Computed values

r²SCAN+U run on monoclinic Mo₂GaO₆ (space group Pc) finished: mean atomic volume = 11 Å³ per atom
DFT (r2SCAN) run on IrGa (space group P213) finished: mean atomic volume = 14 Å³ per atom [measured: IrGa (Pm-3m): volume = 13.55 Å³/atom (diffraction)]
hybrid DFT (HSE06) run on ZrAl2 (space group P6/mmm) finished: mean atomic volume = 18 Å³ per atom
DFT (r2SCAN) run on Ti₀.₅V₁.₅AlC (space group P6₃/mmc), configurationally random alloy finished: mean atomic volume = 12 Å³ per atom